crystal  space group  case  functional  remark  result  experimental value
CuIn3P2Te2  P-4m2  (001) surface  r2SCAN+rVV10  may be polar  surface formation energy 1.03 J/m2  -
Mg5NpN5  C2/m  -  r2SCAN meta-GGA  -  6d-projected electron count per Np site in the occupied bands 2.1; VBM-referenced center of mass of the occupied Np 6d partial DOS -4.95 eV; 5f-projected electron count per Np site in the occupied bands 3.8; VBM-referenced center of mass of the occupied Np 5f partial DOS -2.37 eV; 2p-projected electron count per N site in the occupied bands 4.4; VBM-referenced center of mass of the occupied N 2p partial DOS -3.50 eV  -
C1 Pt1 Sc3  Imma  -  r2SCAN meta-GGA  -  3d-projected local density of states at the Fermi level per eV per scandium atom 1.04; 5d-projected local density of states at the Fermi level per eV per platinum atom 0.16; 2p-projected local density of states at the Fermi level per eV per carbon atom 0.14  -
B1 C1 Ir1 Th1  P4/nmm  -  r2SCAN meta-GGA  -  mean atomic volume 14.4 Å³/atom  -
CsRb4NaBi2  P-6m2  -  r2SCAN+rVV10  -  ε″ (interband, 3 eV) 9.9; ε″ (interband, 5 eV) 2.0  -
Ga1 In1 Li2 Se2 Te2  C2  -  B3PW91  -  calculated band gap 2.85 eV  -
Cd3 In2 S6  R3  -  a model fitted to full electron-phonon transport (PBEsol, on bands fitted to HSE06's, with spin-orbit coupling)  -  optimised power factor S²σ for hole doping (directional mean, model calibrated on full matrix elements) 4.4 μW/(cm K²)  -
La5 Li5 N12 Si4  P-4b2  substitutional zirconium impurity at the lanthanum site, 2d position, fractional coordinates 0, 0.5, 0.5, optimal growth conditions for forming this defect  r2SCAN with HSE06 band edges  further charges may be stable  defect formation energy of the +1 charge state for EF at the valence band edge -1.00 eV; defect formation energy of the 0 charge state for EF at the valence band edge 2.21 eV; defect formation energy of the -1 charge state for EF at the valence band edge 5.79 eV  -
Nb3As  P42/n  -  r2SCAN meta-GGA  -  shear modulus G 68 GPa; Young modulus 182 GPa  -
c-BN (110) covered by Ti3Au  -  -  r2SCAN with HSE06 band edges  this method failed its lab check  electron injection barrier 2.92 eV; hole injection barrier 2.86 eV  -
Au3 Cu1(100) surface  I4/mmm  9.9 Å thin film  LDA (VWN)  -  electronic density of states near the Fermi level (within about 0.2 eV) 0.270 states/eV per atom  -
Ag2 Cd1 S2 Se2 Sn1  Fmm2  substitutional indium impurity at the cadmium site  DD-RSH-CAM  -  E(0/1+) - E_VBM 1.20 eV; E_CBM - E(0/1+) 0.01 eV  -
GdBi2O4I  P4/mmm  at 300 K  r2SCAN meta-GGA  -  phonon frequency below which 50% of the heat is carried 58 1/cm; phonon frequency below which 90% of the heat is carried 256 1/cm  -
Pm-3m LaZn(100) on P-421m AgYTe2(001)  -  -  r2SCAN+rVV10  this method failed a lab check: work of separation  work per unit area to separate the interface into two free surfaces 1.28 J/m2  -
GdAlO3 (100) [Pnma] on top of ZnTiO3 (10-14) [R-3]  -  -  r2SCAN+rVV10  -  work per unit area to separate the interface into two free surfaces 2.17 J/m2; shortest interfacial contact distance 1.93 Å; interfacial dipole energy -0.34 eV  -
Al7 Co2 Fe2  C2/m  -  DFT (PBEsol)  -  bulk modulus B0 144 GPa  -
ZrGe  Pnma  -  phonons alone in r2SCAN, at 300 K  -  r2SCAN electron mean free path at 300 K, including any spin-orbit correction 17.0 nm; ρph(300 K) 27.09 μΩ-cm  resistivity = 61.8 μΩ cm (298 K)
BaSiO3  C2/c  -  r2SCAN meta-GGA  -  static k value 7.7  BaSiO3 (P212121): static permittivity = 11.1 (polycrystal, 92.4% dense, Hakki-Coleman resonator)
Cu3 O8 Pb2 Sr2 Y1  Pmna  -  r2SCAN+U  -  formation energy relative to the convex hull 8 meV per atom; ρ_calc 7.19 g cm⁻³; SOC-corrected formation energy -1.963 eV/atom  -
CuTiPSe5  P-1  N on Se's site, site 2i at 0.06 0.23 0.53, in the growth that favours it most  r2SCAN+rVV10 with HSE06 band edges  further charges may be stable  energy of defect formation with the Fermi level at the gap centre 1.68 eV  -
Cl2 O1 Se1  P21/m  pressure: 0.5 GPa  BLYP+D3  -  calculated Eg (direct) 2.144 eV  -
ordered GeS0.25Se0.75  -  substitutional antimony impurity at the germanium site (site 1 of 3) in a sheet, 1 in every 16 substituted  DFT (PBEsol)  doubtful: the moment doesn't fit the electron count, so bands are partly filled on this k-mesh  net μ_spin per cell 0.500 Bohr magnetons; maximum local spin moment 0.084 Bohr magnetons  -
La2 Pt2 Sr1  P4/mbm  -  r2SCAN meta-GGA  -  La quadrupolar coupling constant CQ (absolute value) 44.2 MHz; highest ν_NQR(La) 9.37 MHz  -
Sc2 Zn17  R-3m  -  r2SCAN meta-GGA  -  intensity reflection coefficient at 450 nm 63 %; intensity reflection coefficient at 550 nm 57 %; intensity reflection coefficient at 633 nm 57 %; intensity reflection coefficient at 650 nm 58 %  -
Al3 As6 B1 Ga2  Cm  neutral interstitial gallium, 72-site supercell  DFT-LDA  -  net μ_spin per cell 1 Bohr magnetons; maximum local spin moment 0.349 Bohr magnetons  -
A15 V3Co  -  substitutional platinum impurity at the cobalt site, 1 in every 8 substituted  r2SCAN meta-GGA  -  electronic density of states near the Fermi level (within about 0.4 eV) 0.996 states/eV per atom  -
Ag1 Au5 Zn6  Immm  -  r2SCAN meta-GGA  -  CIELAB lightness L* 86; a* 3; CIELAB b* (+ yellow, − blue) 2; CIELAB chroma 3  -
Rb2ErTmSe4  P2/m  -  r2SCAN+rVV10  -  ΔHf -2.03 eV/atom  -
Cu1 In3 Ir2 Mg3  P-62m  -  r2SCAN meta-GGA  -  5d-projected local density of states at the Fermi level per eV per iridium atom 0.48; 3d-projected local density of states at the Fermi level per eV per copper atom 0.057; 5s-projected local density of states at the Fermi level per eV per indium atom 0.069; 5p-projected local density of states at the Fermi level per eV per indium atom 0.40  -
Mg2NbN3  P21/c  -  r2SCAN meta-GGA  -  bulk modulus B0 167 GPa  -
amorphous Si0.53Zn0.38B0.09O1.58  -  -  r2SCAN+rVV10  a learned potential made the glass  harmonic vibrational heat capacity per unit mass at 500 K 0.793 J/g·K; harmonic vibrational heat capacity per unit mass at 600 K 0.837 J/g·K  -
Na2MgSnSe4  I-4  (100) surface, 13.8 Å film  HSE06 hybrid DFT  -  calculated Eg (direct) 2.606 eV  -